Calculated properties

Crystal & Symmetry & Case & Theory & Remark & Result & measured \\
\hline
junction between InGaN (In content 12.5%) and GaN on a (0001) In₀.₁₂₅Ga₀.₈₇₅N substrate & - & - & HSE06 + spin-orbit coupling & this method failed a lab check: barrier for holes & valence band offset ΔE_v (positive if lower in GaN) 0.0599 eV & - \\
CdSO₄ & No. 82 & - & DFT-PBEsol & - & mean atomic volume 18 Å3/atom & CdSO4 (Pmn21): volume 12.12 Å³/atom (diffraction) \\
Cs₂LiBiCl₆ & No. 225 & - & r2SCAN + spin-orbit coupling & - & magnitude of the valence-band spin splitting 0.00 meV; valence-band spin-splitting coefficient α 0.00 eV Å; conduction-electron spin splitting 0.00 meV; conduction-band spin-splitting constant α 0.00 eV Å & - \\
ScMnSi & P-62m & - & DFT-r2SCAN & - & logarithmic volume derivative of the magnetic moment 0.89; hydrostatic bulk modulus 96.7 GPa & - \\
Al₂GeO₅ & No. 58 & vacant O site, at (x, y, z) = (0.07, 0.14, 0), Wyckoff 4g & DD-RSH-CAM & further charges may be stable; The perfect crystal gains by a distortion that a defect or a carrier set off in another calculation, so it is probably unstable at 0 K, and these numbers are for the undistorted form & charge-state transition level (0/2+) referenced to the VBM 4.28 eV; charge-state transition level (0/2+) under the CBM 3.83 eV & - \\
La₃SnSb₂ & No. 71 & neutral vacant Sn site, 30 atoms/cell & DFT-HSE06 & - & electronic DOS in a window of about ±0.4 eV centered on the Fermi energy 0.355 states/eV per atom & - \\
Sr₅Cr₃O₁₂F & No. 4 & - & DFT-HSE06 & - & calculated bandgap energy 2.3 eV & - \\
KSi₂P₃ & No. 15 & Dy substitutional on K, Wyckoff position 8f (0.17, 0.44, 0.43), at the chemical potential limit most favorable to the defect & r2SCAN with HSE06 band edges & further charges may be stable & formation energy with the Fermi level at midgap 1.60 eV & - \\
SnSi₂₃ & No. 223 & - & DFT-r2SCAN & - & shear elastic modulus 49 GPa; elastic modulus (E) 124 GPa & - \\
AgGaGe₂Se₆ & No. 9 & As substitutional on Ge & the study of a defect in HSE06 (on r2SCAN+rVV10's structures) & - & HSE06 defect acceptor level above the VBM 1.11 eV; HSE06 ionization energy of the deepest defect level, measured from the nearer band edge 1.05 eV; dopant donor level below the CBM (HSE06) 1.05 eV & - \\
FeH2P2O7 & C2/c & at 600 K & r2SCAN+U & - & frequency at 50% cumulative lattice thermal conductivity for 100 nm grains 70 cm^-1 & - \\
schafarzikite-type NiSb₂O₄ & - & - & r2SCAN+U & - & average atomic basin volume of nickel from Bader analysis 8.7 Å3; average atomic basin volume of antimony from Bader analysis 22.0 Å3; average atomic basin volume of oxygen from Bader analysis 13.3 Å3 & - \\
Y₂Pd₃AlSi₄ & No. 115 & - & DFT-r2SCAN & - & worst-axis resistivity scaling figure of merit ρ_0 × λ 37.9 ×10⁻¹⁶ Ω m² & - \\
Ca4InSn3 & Pmm2 & - & DFT-r2SCAN & - & average atomic basin volume of calcium from Bader analysis 16.3 Å3; average atomic basin volume of indium from Bader analysis 43.5 Å3; average atomic basin volume of tin from Bader analysis 45.3 Å3 & - \\
Sr₂RhZn₂ & No. 12 & - & DFT-r2SCAN & - & unscreened Drude plasma energy 2.93 eV; lowest bare plasma energy over all polarisations 2.22 eV; lowest bulk plasmon energy 10.58 eV; plasmonic FOM (−Re ε/Im ε) at 633 nm 0.26; α_s (opaque sample) 41 %; VLT (10 nm film) 32 % & - \\
C16H30Si2 & P-1 & at 1.5 GPa & sX-LDA & - & calculated bandgap energy 4.3 eV & - \\
Mg₄HfSnO₈ & No. 216 & - & DFT-PBEsol & - & modulus of rigidity (Hill average) 66.40 GPa; aggregate Young's modulus Y (VRH) 173.7 GPa; C11 207.0 GPa; C12 122.6 GPa; C44 89.98 GPa & - \\
CuInSiS₄(112) & No. 82 & terminated by S over CuInSi, from the bulk band edges & DFT-HSE06 & - & VBM depth below vacuum 6.7 eV & - \\
rock-salt BaSe & Fm-3m & wavelength: 355, thickness: 2000, diameter: 80, bias: 5, gap: HSE06, bands: semilocal, electron mobility: 42, hole mobility: 22, shift: 0.59 & a device simulation on DFT inputs & with an input set by hand & photodiode electron mobility μ_n 42.0 cm²/(V s); mobility μ_p of holes in the photodiode material 22.0 cm²/(V s) & - \\
CuNb₂S₄ & No. 156 & - & r2SCAN+rVV10 & - & barrier height for layer gliding 2.67 meV/Å^2; barrier height for layer gliding (at the higher-barrier gap where there are two) 2.67 meV/Å^2 & - \\
Pr₂O₂Se & No. 164 & holes in the valence band & r2SCAN + spin-orbit coupling & - & S (300 K, doping 1e+18 cm⁻³) 491 μV/K; S (300 K, doping 1e+19 cm⁻³) 296 μV/K; S (300 K, doping 1e+20 cm⁻³) 130 μV/K; S (300 K, doping 1e+21 cm⁻³) 39 μV/K & - \\
Cs₃LaTm₂Te₆ & No. 12 & - & r2SCAN+rVV10 & 4f levels left out & ΔE_hull 7 meV/atom; mass per unit volume 5.75 g/cm3; DFT+SOC formation energy -1.654 eV atom⁻¹ & - \\
Cd₂SiTe₄ & No. 121 & lattice fixed to that of Mg₂SiTe₄ & GAM & - & min. optical phonon freq. at Γ (imag. as negative) 39.43 cm^-1; mean electronic dielectric constant ε_∞ 7.949; zero-frequency electronic refractive index (directional average) 2.820; Δn (n_e − n_o) -0.015 & - \\
Rb₂Y₂US₆ & No. 12 & - & r2SCAN+rVV10 & - & net magnetization 0.0 μB/atom & - \\